Simulation summary

compound; symmetry; system; theory; remark; result; experimental value
TaB3; C2/m, monoclinic; -; r2SCAN meta-GGA; -; "colour CIELAB (L*) 78; colour CIELAB (a*) 0.00; colour CIELAB (b*) 5; colour CIELAB (C*) 5"; -
SmKF4; Pnma, orthorhombic; calculated at 300 K; r2SCAN meta-GGA; -; "frequency below which heat is carried in 100 nm grains (50%) 67 cm-1; frequency below which heat is carried in 100 nm grains (90%) 162 cm-1"; -
CuCoZr2Ge2; P3m1, trigonal; -; r2SCAN meta-GGA; -; "quadrupole coupling size (Cu) 9.03 MHz; highest NQR line (Cu) 4.51 MHz"; -
HfCaLi2F8; I-4, tetragonal; n-type carriers; HSE06 + SOC; The electrons are so heavy that they may hop rather than move in bands, which the calculation assumes; "Seebeck coefficient at 300 K (doping 1e+18 per cm³) -806 μV/K; Seebeck coefficient at 300 K (doping 1e+19 per cm³) -607 μV/K; Seebeck coefficient at 300 K (doping 1e+20 per cm³) -409 μV/K; Seebeck coefficient at 300 K (doping 1e+21 per cm³) -207 μV/K"; -
a-Fe29Co28B26P17; -; -; r2SCAN meta-GGA; a learned potential made the glass; "harmonic heat capacity (500 K) 0.564 J/(g K); harmonic heat capacity (600 K) 0.577 J/(g K)"; -
CaMgPtGe2; I-4m2; -; DFT (PBEsol); -; "lowest optical phonon at the zone centre (negative if imaginary) 83.25 cm⁻¹; resistivity from phonons at 300 K (in the basal plane) 13.49 μΩ cm; resistivity from phonons at 300 K (along c) 16.74 μΩ cm; electron-phonon coupling constant λ 0.235; electrons' mean free path at 300 K 13.55 nm"; -
ScCuKS3; P2_1/m, monoclinic; -; r2SCAN meta-GGA; -; states at the Fermi level 0.56 per eV per atom; -
HfPu2Sr3As6; C2/m, monoclinic; -; r²SCAN+rVV10; -; sizes of spin moments (with spin-orbit coupling, Pu) 4.15 μB; -
CrO5S; P2_12_12_1, orthorhombic; -; r²SCAN+U; -; formation energy -1.67 eV/atom; -
antifluorite K2O; Fm-3m; -; r²SCAN shifted to the HSE06 gap; -; "onset of direct absorption at 10 per μm 4.09 eV; direct absorption at 589 nm 0.00 per μm; efficiency of an ideal solar cell 0.5 μm thick by direct absorption 0.5 %"; -
Hg4CdSeTe4; R3m, rhombohedral; +1.5% (11-20) biaxial strain; DFT (PBEsol); without LO-TO splitting; highest zone-center phonon frequency 171 cm-1; -
PtCuTiMg; I-4m2, tetragonal; at the lattice parameters of MgTiIrPt; OFR2; -; "density of states within about 0.2 eV of the Fermi level 0.693 states/eV per atom; mean Fermi velocity 3.075 10⁵ m/s"; -
Zr6MnSb2; P-62m; -; r2SCAN meta-GGA; -; volume 21.8 Å³/atom; -
C5H10Cl4N3O2P3; P-1, triclinic; -; r²SCAN+rVV10 shifted to the HSE06 gap; -; "refractive index at 589 nm (at 32° from b) 1.66; refractive index at 589 nm (at 43° from c) 1.68; refractive index at 589 nm (at 17° from a) 1.68"; -
CsAuS3; C2/c; -; r²SCAN+rVV10; -; "mean phonon frequency (Cs) 53 cm-1; mean phonon frequency (Au) 78 cm-1; mean phonon frequency (S) 238 cm-1"; -
Ga3In4As6Sb; R3m, rhombohedral; -; SevenNet-l3i5 (machine-learned potential); -; "shear modulus (Hill average) 22.02 GPa; Young's modulus (Hill average) 57.15 GPa; elastic constant C11 77.85 GPa; elastic constant C12 32.10 GPa; elastic constant C13 29.73 GPa; elastic constant C33 85.55 GPa"; -
Sn6AgNi2; C2/m, monoclinic; +0.75% (001) biaxial strain; r2SCAN meta-GGA; -; "density of states within about 0.2 eV of the Fermi level 0.441 states/eV per atom; energy relative to the unstrained cell 0.419 meV/atom; mean in-plane stress, positive in tension 0.453 GPa"; -
Cd3SnSeTe3; Amm2, orthorhombic; strained +3% in shear between [100] and [010]; PET-OMat-S (machine-learned potential); -; "energy relative to the unstrained cell 0.957 meV/atom; shear stress 0.297 GPa"; -
Zr8CN7; Fm-3m, cubic; non-spin-polarized; r2SCAN meta-GGA; -; "density 7.15 g/cm³; cohesive energy 7.26 eV/atom; states at Fermi level 0.296 per eV per atom"; -
Rh5Cu; P4/mmm; at 8 GPa; r2SCAN meta-GGA; -; change in volume -2.887 %; -
GeBi2Te4; R-3m, rhombohedral; -; optPBE-vdW; without LO-TO splitting; highest zone-center phonon frequency 143 cm-1; highest zone-centre phonon = 159.8 cm⁻¹ (single crystal, 4 K, Raman scattering)
Cs3B12H12Br; R-3m, rhombohedral; calculated at 300 K; r2SCAN meta-GGA; -; "isochoric heat capacity 1.32 MJ/(m³ K); heat capacity weighted anharmonic linewidth percent of frequency 3.0"; -
SnMn2F8; C2/m, monoclinic; -; r²SCAN+U; -; "elastic constant (C44) 19.1 GPa; elastic constant (C55) 18.8 GPa; elastic constant (C66) 15.2 GPa; elastic constant (C15) -31.4 GPa; elastic constant (C25) -14.3 GPa; elastic constant (C35) -16.4 GPa"; -
PrCsS2; R-3m, rhombohedral; Pr-on-Cs antisite defect, under the most favorable growth conditions for the defect; r²SCAN+rVV10 with HSE06 band edges; further charges may be stable; formation energy with Fermi level in mid gap -0.17 eV; -